Task: estimate the HSE06 + spin-orbit coupling result for electrons in the conduction band of monoclinic PdSiSe$_{3}$ (space group C2/m, monoclinic).
Answer: thermopower at room temperature for a doping level of 1e+18 cm⁻³ -464 μV/K, thermopower at room temperature for a doping level of 1e+19 cm⁻³ -270 μV/K, thermopower at room temperature for a doping level of 1e+20 cm⁻³ -108 μV/K and thermopower at room temperature for a doping level of 1e+21 cm⁻³ -37 μV/K

Q: What does rVV10 give for rhombohedral Ni$_{2}$LaSi (space group R-3m, rhombohedral)?
A: The volume is 18 Å^3/atom.
In the lab, it shows a volume of 17.63 Å³/atom (293 K, diffraction).

Task: estimate the DFT (r2SCAN) result for GaAl2P3 (space group Cc) (at 600 K).
Answer: cutoff frequency for 50% of the phonon heat transport in 100 nm grains 93 cm-1 and cutoff frequency for 90% of the phonon heat transport in 100 nm grains 210 cm-1

Q: What does rVV10 give for rhombohedral PbLu$_{2}$I$_{2}$ (space group R-3m, rhombohedral)?
A: The volume is 35 Å^3/atom.

Q: What does DFT (r2SCAN) give for orthorhombic Au$_{3}$PSe$_{4}$ (space group Pmn2$_{1}$, orthorhombic)?
A: The density is 7.863 g cm⁻³, the average nearest-neighbor distance ⟨d$_{NN}$⟩ is 2.356 Å, the lattice constant a is 7.938 Å, the unit-cell edge length b is 7.346 Å, the lattice constant c is 6.792 Å and the mean distance d$_{avg}$ of the 4 nearest atoms from the Au site is 2.702 Å.

Q: What does r2SCAN+rVV10 with HSE06 band edges give for N replacing S in rhombohedral TmCsS$_{2}$ (space group R-3m, rhombohedral) (in the growth regime where the defect forms most readily)?
A: The defect formation energy at mid-gap is 1.91 eV.

Task: estimate the DFT (r2SCAN) result for orthorhombic LaCa$_{2}$ (space group Cmcm, orthorhombic).
Answer: Ca 3d PDOS at E$_{F}$ (states/eV/Ca atom) 0.42, La 5d PDOS at E$_{F}$ (states/eV/La atom) 0.99 and La 4f PDOS at E$_{F}$ (states/eV/La atom) 0.087

Task: estimate the r2SCAN+rVV10 result for rhombohedral Pa$_{3}$NaCs$_{2}$S$_{8}$ (space group R3m, rhombohedral).
Answer: total DOS at the Fermi energy calculated with SOC 0.31 per eV per atom

Q: What does r2SCAN shifted to the HSE06 gap + spin-orbit coupling give for tetragonal PbSr$_{3}$Te$_{4}$ (space group P4/mmm, tetragonal)?
A: The calculated onset energy in excess of the band gap E$_{g}$ is 0.00 eV, the direct optical absorption onset E$_{onset}$ at 10 μm⁻¹ is 1.68 eV, the direct absorption coefficient at 589 nm is 47 per μm and the photovoltaic efficiency limit of a 0.5 μm film from direct optical transitions is 33.2 %.

Task: estimate the r2SCAN+rVV10 result for C8H16Cl2S2Se (space group C2/c).
Answer: E$_{hull}$ 45 meV atom⁻¹, cohesion energy 4.01 eV/atom and density 1.83 g cm⁻³

Task: estimate the r2SCAN+rVV10 result for Th3P4-type Th$_{3}$Sb$_{4}$.
Answer: phonon contribution to the Helmholtz free energy (T = 50 K) 19 meV atom⁻¹, phonon contribution to the Helmholtz free energy (T = 100 K) 12 meV atom⁻¹, phonon contribution to the Helmholtz free energy (T = 200 K) -16 meV atom⁻¹, phonon contribution to the Helmholtz free energy (T = 298 K) -56 meV atom⁻¹, phonon contribution to the Helmholtz free energy (T = 600 K) -222 meV atom⁻¹ and phonon contribution to the Helmholtz free energy (T = 1000 K) -503 meV atom⁻¹

Q: What does DFT (r2SCAN) give for a (0 0 1) slab of tetragonal CoFeYB$_{2}$ (space group I-4m2, tetragonal) (terminated by a half layer of Y, with B beneath)?
A: The Y surface-atom displacement along the outward normal, referenced to the slab center is -0.36 Å.